Computed values

Crystal; Symmetry; Case; Functional; Remark; Result; experiment
TaMn2Pt; P4/mmm; -; DFT-r2SCAN; -; "reflectance at 450 nm 56 %; reflectance at 550 nm 60 %; reflectance at 633 nm 57 %; reflectance at 650 nm 57 %"; -
Ba4CaTa3O12; Im-3m; -; DFT-r2SCAN; -; "Bader volume averaged over Ba sites 22.2 Å³; Bader volume averaged over Ca sites 10.3 Å³; Bader volume averaged over Ta sites 9.4 Å³; Bader volume averaged over O sites 13.4 Å³"; -
Li2BaMg4; I4/mmm; -; DFT-r2SCAN; -; "rigidity modulus 11 GPa; Young's modulus of elasticity 29 GPa"; -
Al0.625Ga0.375N/AlN on Al0.625Ga0.375N(0001); -; -; HSE06+SOC; -; "conduction-band edge of the second layer above that of the first layer 0.625 eV; computed Eg(first layer) 4.606 eV; computed Eg(second layer) 5.426 eV"; -
BaAl(BO3)F2; P63/m; at 300 K; DFT-r2SCAN; -; "lattice thermal conductivity 2.9 W m-1 K-1; kL (no isotope scattering) 2.9 W m-1 K-1; polycrystalline lattice thermal conductivity (100 nm grain size) 2.4 W m-1 K-1; lattice thermal diffusivity (D_lat) 1.2 mm²/s; isochoric heat capacity per unit volume 2.37 MJ/(m³ K); heat-capacity-weighted anharmonic phonon linewidth as a percentage of frequency 2.1"; -
MgMnN2; Pnma; -; DFT-r2SCAN; -; "rigidity modulus 70 GPa; Young's modulus of elasticity 183 GPa"; -
Tm2CuO4; P21/c; -; r2SCAN+U; -; ΔEf -3.14 eV atom⁻¹; -
cubic CaSiO3 perovskite; Pm-3m; -4.5% uniaxial strain along [001]; DFT-PBEsol; -; atomic volume 9.0 Å³ per atom; unstrained CaSiO3 (P-1): volume = 13.26 Å³/atom (diffraction)
A15 V3Ir; Pm-3n; +3% uniaxial strain along [001]; DFT-r2SCAN; -; lowest zone-center optical phonon frequency (negative if imaginary) 131.5 cm-1; -
C16H22S8; P-1; -; r2SCAN+D3(BJ); -; bulk elastic modulus 10 GPa; -
Rb3Sr(PO4)2; C2/m; -; DFT-r2SCAN; -; me* 2.20 m0; -
Ca2Ni2Cu; Cmce; (010) surface, no spin; r2SCAN+rVV10; -; surface energy per unit area 1.01 J/m^2; -
CsRb2InI6; R3; on the lattice of CsRb2YI6; DFT-r2SCAN; -; computed VBM–CBM gap 2.25 eV; -
LaNi; Cmcm; -; DFT-r2SCAN; -; "max. phonon frequency 150 cm-1; phonon band centre 89 cm-1; Debye temperature from the mean lattice vibrational frequency 171 K; widest gap in the phonon density of states 0 cm-1; zero-point energy (ZPE) 16.6 meV atom⁻¹; specific heat at constant volume at 298 K 0.248 J g⁻¹ K⁻¹"; Debye temperature = 166 K (CrB type, from Bloch-Grüneisen fit to resistivity, Bloch-Grüneisen resistivity fit)
Sc8As4Se3; C2/m; -; DFT-r2SCAN; -; ρ × λ (worst axis) 28.5 ×10⁻¹⁶ Ω m²; -
Cs3MoO3H3; R3; +2% uniaxial strain along [1-100], other dimensions held; DFT-PBEsol; -; computed VBM–CBM gap 2.81 eV; -
PrLuSe3; Cmcm; -; r2SCAN+rVV10; -; "average partial charge on praseodymium by Bader partitioning 1.89 e; average partial charge on lutetium by Bader partitioning 1.91 e; average partial charge on selenium by Bader partitioning -1.27 e"; -
Sc2Se5O13; P-1; -; r2SCAN+rVV10; -; me* 4.60 m0; -
SmPtP; P-6m2; -; DFT-r2SCAN; -; "minimum Pt–P interatomic distance 2.39 angstrom; minimum Sm–Pt interatomic distance 3.12 angstrom"; -
CaLa2Zn; P4/mmm; -; PBEsol+SOC; -; DOS within ~0.4 eV of EF 1.235 states/eV per atom; -
Co6Zn3Si2Ge; Cmmm; +2% biaxial strain in the (001) plane; DFT-r2SCAN; -; lowest zone-center optical phonon frequency (negative if imaginary) 116.1 cm-1; -
VPd2Pt8; C2/m; -; DFT-r2SCAN; metallic, and in good metals electrons carry most of the heat; "bulk-to-shear modulus ratio 2.97; longitudinal wave speed cL 4.37 km/s; speed of sound (transverse waves) 2.11 km/s; average speed of sound 2.37 km/s; Debye temp. 286 K; minimum lattice thermal conductivity κ_min 0.79 W m-1 K-1"; -
NbFeSi; Pnma; -; DFT-r2SCAN; -; bulk elastic modulus 183 GPa; -
CaIrZnSi2; I-4m2; -; DFT-r2SCAN; -; "bare intraband plasma frequency ħω_p 4.48 eV; minimum unscreened plasma energy over polarizations 4.10 eV; lowest plasmon energy ħω_pl 16.83 eV; plasmonic quality factor −ε1/ε2 at 633 nm 0.17; solar energy absorption of an opaque layer 44 %; T_vis of a 10 nm film 39 %"; -
θ-Al2O3; C2/m; -; DFT-r2SCAN; -; ΔEf -3.29 eV atom⁻¹; Al2O3 (phase not stated): formation enthalpy = -1676 kJ/mol (298.15 K)
Pd2IrTe2; Ibam; -; DFT-r2SCAN; -; DOS at the Fermi level (SOC included) 0.31 per eV per atom; -
Ca5MgAg6; Immm; -; DFT-r2SCAN; -; "Ca 3d PDOS at EF (states/eV/Ca atom) 0.65; Ag 4d PDOS at EF (states/eV/Ag atom) 0.028"; -
RbSbTeO6; P312; -; r2SCAN+SOC; -; "valence-band spin splitting Δv 2 meV; spin splitting of the conduction band 0.00 meV"; -
SrNiPdGa2; I-4m2; -; DFT-r2SCAN; -; "principal EFG component Vzz at the Ga site 3.20 ×10²¹ V/m²; ηQ(Ga) 0.33; magnitude of the Ga quadrupole coupling constant 13.2 MHz; position of the highest-frequency peak in the gallium NQR spectrum 6.73 MHz"; -
C6H5N3; P21/m; -; r2SCAN+rVV10; -; "hole mass along the a-axis 3.8 m0; hole effective mass along [010] 15 m0; out-of-plane hole effective mass (⊥ ab) 16 m0"; -
Co2TeSeBr2; Pmm2; -; r2SCAN+rVV10; -; "minimum Co–Se interatomic distance 2.39 angstrom; minimum Co–Br interatomic distance 2.41 angstrom; minimum Co–Te interatomic distance 2.46 angstrom"; -
Li3N; P63/m; -; DFT-r2SCAN; -; ΔEf -0.41 eV atom⁻¹; Li3N (P6/mmm): formation enthalpy = -164 kJ/mol, or -0.425 eV/atom